First-principles data

hexagonal VLa3Sb5 [P6_3/mcm] / PBEsol, quasi-harmonic to first order / αL (directional mean, 300 K, PBEsol) 13.7 10⁻⁶/K / average linear thermal expansion coefficient from 300 to 1000 K calculated with PBEsol 14.0 10⁻⁶/K / PBEsol Grüneisen parameter γ at 300 K 1.70 / PBEsol thermal pressure coefficient at 300 K 2.65 MPa/K
tetragonal SnMgSb2 [P-4m2] / PBEsol, quasi-harmonic to first order / αL (directional mean, 300 K, PBEsol) 3.4 10⁻⁶/K / average linear thermal expansion coefficient from 300 to 1000 K calculated with PBEsol 4.1 10⁻⁶/K / PBEsol Grüneisen parameter γ at 300 K 0.35 / PBEsol thermal pressure coefficient at 300 K 0.40 MPa/K
rock-salt ZrB [Fm-3m] / PBEsol, quasi-harmonic to first order / αL (directional mean, 300 K, PBEsol) 5.8 10⁻⁶/K / average linear thermal expansion coefficient from 300 to 1000 K calculated with PBEsol 6.8 10⁻⁶/K / PBEsol Grüneisen parameter γ at 300 K 1.21
rhombohedral SnNb4HfC4 [R3m] / PBEsol, quasi-harmonic to first order / αL (directional mean, 300 K, PBEsol) 5.8 10⁻⁶/K / average linear thermal expansion coefficient from 300 to 1000 K calculated with PBEsol 6.7 10⁻⁶/K / PBEsol Grüneisen parameter γ at 300 K 1.59
tetragonal OsU2C2 [I4/mmm] / PBEsol, quasi-harmonic to first order / αL (directional mean, 300 K, PBEsol) 5.7 10⁻⁶/K / average linear thermal expansion coefficient from 300 to 1000 K calculated with PBEsol 6.6 10⁻⁶/K / PBEsol Grüneisen parameter γ at 300 K 1.45
cubic AlAuHf [F-43m] / PBEsol, quasi-harmonic to first order / αL (directional mean, 300 K, PBEsol) 7.4 10⁻⁶/K / average linear thermal expansion coefficient from 300 to 1000 K calculated with PBEsol 7.7 10⁻⁶/K / PBEsol Grüneisen parameter γ at 300 K 1.52 / PBEsol thermal pressure coefficient at 300 K 2.94 MPa/K
Re3As7 [Im-3m] / PBEsol, quasi-harmonic to first order / αL (directional mean, 300 K, PBEsol) 6.5 10⁻⁶/K / average linear thermal expansion coefficient from 300 to 1000 K calculated with PBEsol 6.9 10⁻⁶/K / PBEsol Grüneisen parameter γ at 300 K 1.45 / PBEsol thermal pressure coefficient at 300 K 3.40 MPa/K
YB2C2 [Pbam] / PBEsol, quasi-harmonic to first order / αL (directional mean, 300 K, PBEsol) 4.9 10⁻⁶/K / average linear thermal expansion coefficient from 300 to 1000 K calculated with PBEsol 6.5 10⁻⁶/K / PBEsol Grüneisen parameter γ at 300 K 1.10 / PBEsol thermal pressure coefficient at 300 K 2.45 MPa/K
hexagonal NbScN2 [P6_3/mmc] / PBEsol, quasi-harmonic to first order / αL (directional mean, 300 K, PBEsol) 5.4 10⁻⁶/K / average linear thermal expansion coefficient from 300 to 1000 K calculated with PBEsol 6.8 10⁻⁶/K / PBEsol Grüneisen parameter γ at 300 K 1.61
orthorhombic Pt3Rb2Se4 [Fmmm] / PBEsol, quasi-harmonic to first order / αL (directional mean, 300 K, PBEsol) 23.9 10⁻⁶/K / PBEsol Grüneisen parameter γ at 300 K 0.86 / PBEsol thermal pressure coefficient at 300 K 1.27 MPa/K
cubic PtNiSc2 [Fm-3m] / PBEsol, quasi-harmonic to first order / αL (directional mean, 300 K, PBEsol) 12.9 10⁻⁶/K / average linear thermal expansion coefficient from 300 to 1000 K calculated with PBEsol 13.4 10⁻⁶/K / PBEsol Grüneisen parameter γ at 300 K 2.12
Ti3Tc2Si3C [P63/mcm] / PBEsol, quasi-harmonic to first order / αL (directional mean, 300 K, PBEsol) 7.3 10⁻⁶/K / average linear thermal expansion coefficient from 300 to 1000 K calculated with PBEsol 8.3 10⁻⁶/K / PBEsol Grüneisen parameter γ at 300 K 1.69 / PBEsol thermal pressure coefficient at 300 K 4.60 MPa/K
orthorhombic Cu4Sc3Si4 [Immm] / PBEsol, quasi-harmonic to first order / αL (directional mean, 300 K, PBEsol) 10.9 10⁻⁶/K / average linear thermal expansion coefficient from 300 to 1000 K calculated with PBEsol 11.9 10⁻⁶/K / PBEsol Grüneisen parameter γ at 300 K 1.66 / PBEsol thermal pressure coefficient at 300 K 4.21 MPa/K
cubic Th3Sb4 [I-43d] / PBEsol, quasi-harmonic to first order / αL (directional mean, 300 K, PBEsol) 8.9 10⁻⁶/K / average linear thermal expansion coefficient from 300 to 1000 K calculated with PBEsol 9.0 10⁻⁶/K / PBEsol Grüneisen parameter γ at 300 K 1.64 / PBEsol thermal pressure coefficient at 300 K 2.30 MPa/K
monoclinic CaB2O4 [C2/c] / PBEsol, quasi-harmonic to first order / αL (directional mean, 300 K, PBEsol) 11.4 10⁻⁶/K / average linear thermal expansion coefficient from 300 to 1000 K calculated with PBEsol 12.9 10⁻⁶/K / PBEsol Grüneisen parameter γ at 300 K 0.98
tetragonal BiTl3Hg [I4mm] / PBEsol, quasi-harmonic to first order / αL (directional mean, 300 K, PBEsol) 35.1 10⁻⁶/K / PBEsol Grüneisen parameter γ at 300 K 2.64 / PBEsol thermal pressure coefficient at 300 K 3.87 MPa/K
wulfenite (PbMoO4) [I41/a] / PBEsol, quasi-harmonic to first order / αL (directional mean, 300 K, PBEsol) 17.6 10⁻⁶/K / average linear thermal expansion coefficient from 300 to 1000 K calculated with PBEsol 18.3 10⁻⁶/K / PBEsol Grüneisen parameter γ at 300 K 1.72 / PBEsol thermal pressure coefficient at 300 K 3.80 MPa/K; vs experimental value: linear thermal expansion coefficient 18.7 10⁻⁶/K (powder, 298 to 1173 K, high-temperature X-ray diffraction), Grüneisen parameter 1.393 (298 K, Hill average from single-crystal elastic constants, ultrasonic pulse)
hexagonal MoTiC2 [P6_3/mmc] / PBEsol, quasi-harmonic to first order / αL (directional mean, 300 K, PBEsol) 4.7 10⁻⁶/K / average linear thermal expansion coefficient from 300 to 1000 K calculated with PBEsol 6.1 10⁻⁶/K / PBEsol Grüneisen parameter γ at 300 K 1.57
monoclinic Al3Ga2SiSb4 [C2] / PBEsol, quasi-harmonic to first order / αL (directional mean, 300 K, PBEsol) 4.4 10⁻⁶/K / average linear thermal expansion coefficient from 300 to 1000 K calculated with PBEsol 5.2 10⁻⁶/K / PBEsol Grüneisen parameter γ at 300 K 0.51 / PBEsol thermal pressure coefficient at 300 K 0.72 MPa/K
LiTi3N4 [C2/m] / PBEsol, quasi-harmonic to first order / αL (directional mean, 300 K, PBEsol) 9.1 10⁻⁶/K / average linear thermal expansion coefficient from 300 to 1000 K calculated with PBEsol 11.1 10⁻⁶/K / PBEsol Grüneisen parameter γ at 300 K 1.94
YZrSb [I4/mmm] / PBEsol, quasi-harmonic to first order / αL (directional mean, 300 K, PBEsol) 8.5 10⁻⁶/K / average linear thermal expansion coefficient from 300 to 1000 K calculated with PBEsol 9.2 10⁻⁶/K / PBEsol Grüneisen parameter γ at 300 K 1.32 / PBEsol thermal pressure coefficient at 300 K 2.21 MPa/K
orthorhombic GaPdMg [Pnma] / PBEsol, quasi-harmonic to first order / αL (directional mean, 300 K, PBEsol) 17.2 10⁻⁶/K / average linear thermal expansion coefficient from 300 to 1000 K calculated with PBEsol 18.0 10⁻⁶/K / PBEsol Grüneisen parameter γ at 300 K 1.84 / PBEsol thermal pressure coefficient at 300 K 4.45 MPa/K
tetragonal PaPrB4C4 [P4/m] / PBEsol, quasi-harmonic to first order / αL (directional mean, 300 K, PBEsol) 4.9 10⁻⁶/K / average linear thermal expansion coefficient from 300 to 1000 K calculated with PBEsol 6.4 10⁻⁶/K / PBEsol Grüneisen parameter γ at 300 K 1.14
tetragonal Th2Ge [I4/mcm] / PBEsol, quasi-harmonic to first order / αL (directional mean, 300 K, PBEsol) 7.5 10⁻⁶/K / average linear thermal expansion coefficient from 300 to 1000 K calculated with PBEsol 7.7 10⁻⁶/K / PBEsol Grüneisen parameter γ at 300 K 1.25